Computed values

[DFT-HSE06] BaP₃ (space group #14): calculated smallest direct gap = 2.16 eV, calculated electronic band gap Eg with SOC included = 2.05 eV
[HSE06 + SOC] ZnSe/MgS0.9375Se0.0625 on ZnSe(001): band offset CBM(second layer) − CBM(first layer) = 0.544 eV, band offset VBM(first layer) − VBM(second layer) = 1.480 eV, calculated bandgap of the first layer = 2.323 eV, calculated bandgap of the second layer = 4.347 eV
[DFT-r2SCAN] Y₆Rh₅Au (space group #65): bare conduction-electron plasma energy Ep = 4.67 eV, lowest principal unscreened plasma frequency = 4.32 eV, ħω of the lowest plasmon = 11.28 eV, negative of the ratio of the real to the imaginary part of the permittivity at 633 nm = 0.56, solar absorptivity of the opaque material = 39 %, VLT (10 nm film) = 46 %
[r2SCAN+D3(BJ)] C₁₄H₈Se₂ (space group #14): V/N = 11.5 Å^3/atom; vs measured: volume 12.07 Å³/atom (298 K, diffraction)